Simulation summary

monoclinic C6H3Br3 in C2/c; vdW-DF3-opt2; calculated lowest direct bandgap: 3.271 eV
Cd5HgSe6 in P3m1; SOGGA11-X; calculated lowest direct bandgap: 2.720 eV
LuYTa2O8 in P2; hybrid DFT (HSE06); calculated lowest direct bandgap: 6.198 eV; hole effective mass (harmonic mean over directions): 2.184 m0; isotropic shear modulus μ (Hill approximation): 68.26 GPa; polycrystalline Young's modulus (Hill): 172.8 GPa; Voigt-Reuss-Hill Poisson ratio ν_VRH: 0.266; isotropic aggregate VP: 4.993 km/s
monoclinic Sc2GeTe4 in C2/m; revPBE0; calculated lowest direct bandgap: 1.794 eV
Li2HgSiS3Se in Cm; hybrid DFT (HSE06); calculated lowest direct bandgap: 2.892 eV
tetragonal cadmium indium sulfide in I-42m, +4.5% shear strain between [001] and [100]; HLE17; calculated lowest direct bandgap: 2.059 eV [expt.: unstrained CdIn2S4 (phase not stated): smallest direct gap 2.65 eV (77 K, photovoltaic effect)]
tetragonal Ga5P2AsSb2 in I-4m2; DFT (r2SCAN); calculated lowest direct bandgap: 0.664 eV
Ag3Zn2F7 in I4/mmm, at 4 GPa; hybrid DFT (HSE06); calculated lowest direct bandgap: 3.594 eV
monoclinic C6H2F4O2 in P2_1/c, +1% biaxial strain in the (010) plane; HSE06+D3(BJ); calculated lowest direct bandgap: 4.338 eV; strain energy Es: 0.212 meV/atom; mean in-plane normal stress in the tension-positive convention: 0.304 GPa
CdAl2SeTe3 in P1, +3% uniaxial strain along [010]; DD-RSH-CAM; calculated lowest direct bandgap: 2.653 eV
orthorhombic tantalum pentoxide in Cmmm, +1.2% biaxial strain in the (100) plane; hybrid DFT (HSE06); calculated lowest direct bandgap: 4.212 eV; strain energy Es: 6.442 meV/atom; mean in-plane normal stress in the tension-positive convention: 6.145 GPa [expt.: unstrained Ta2O5 (Amm2): band gap 4.0 eV (powder, diffuse reflectance)]
tetragonal actinium oxybromide in P4/nmm; DFT-PBEsol; calculated lowest direct bandgap: 3.948 eV
orthorhombic AlGaInSb3 in Imm2; LMBJ; calculated lowest direct bandgap: 0.814 eV
orthorhombic ZnMg2As2 in Ibam; HSE12s; calculated lowest direct bandgap: 0.315 eV
tetragonal MgK2Cl2I2 in I4/mmm, at 1.5 GPa; hybrid DFT (HSE06); calculated lowest direct bandgap: 4.880 eV; optical transition energy (median): 9.373 eV
monoclinic C24H20O4 in P2_1/c; TASK; calculated lowest direct bandgap: 0.596 eV
Li2ZrF6 in P-31m; evGW0@r²SCAN; calculated lowest direct bandgap: 11.90 eV
ScGaIn2S6 in Pm; hybrid DFT (HSE06); calculated lowest direct bandgap: 2.396 eV
trigonal RhCdTlCl6 in P312, +1% biaxial strain in the (10-10) plane; SCAN+rVV10; calculated lowest direct bandgap: 2.264 eV
rhombohedral AuK2Cs3Sb2 in R-3m, on the lattice of Cs3K2AuAs2; vdW-DF2; calculated lowest direct bandgap: 1.452 eV
Mg2Hg4Se4TeS in Cm; hybrid DFT (HSE06); calculated lowest direct bandgap: 0.909 eV; hole effective mass (harmonic mean over directions): 0.237 m0
monoclinic lutetium pyrosilicate in C2/m; SCAN+rVV10; calculated lowest direct bandgap: 5.142 eV [expt.: optical gap 7.15 eV (10 K, exciton peak in synchrotron VUV luminescence excitation)]
tetragonal ZnAg2SiTe4 in I-4; DFT-PBEsol; calculated lowest direct bandgap: 0.599 eV
NaLi2AcP2 in P-3m1; B1WC; calculated lowest direct bandgap: 1.948 eV
Al5P2AsN2 in I-4m2, at 1.5 GPa; DFT-PBEsol; calculated lowest direct bandgap: 1.672 eV
monoclinic PbIn2HgBr4 in C2/m; optB88-vdW; calculated lowest direct bandgap: 1.800 eV
orthorhombic Ca2CdPBi in Cmc2_1, -2.25% uniaxial strain along [100], other dimensions held; hybrid DFT (HSE06); calculated lowest direct bandgap: 0.708 eV; strain energy Es: 4.782 meV/atom; applied uniaxial stress (σ > 0 for tension): -2.380 GPa
rhombohedral AgBa2O2F in R-3m; r²SCAN+rVV10; calculated lowest direct bandgap: 3.006 eV
hexagonal zinc selenide, -2.25% uniaxial strain along [1-100], other dimensions held; hybrid DFT (HSE06); calculated lowest direct bandgap: 2.389 eV; hole effective mass (harmonic mean over directions): 0.370 m0; strain energy Es: 3.825 meV/atom; applied uniaxial stress (σ > 0 for tension): -2.374 GPa [expt.: unstrained ZnSe (phase not stated): hole mass 0.6 m_e (300 K, zincblende and wurtzite not distinguished); unstrained ZnSe (wurtzite, P63mc): band gap 2.8 eV (300 K, direct)]
In3Al2AsSb4 in R3m, at 4.5 GPa; hybrid DFT (HSE06); calculated lowest direct bandgap: 0.563 eV
orthorhombic AlGaAsSb in Pmc2_1, (010) facet, 21.6 Å film; DFT (r2SCAN); calculated lowest direct bandgap: 0.535 eV
montroydite (HgO) in Pnma, -1% biaxial strain in the (001) plane; HISS; calculated lowest direct bandgap: 3.742 eV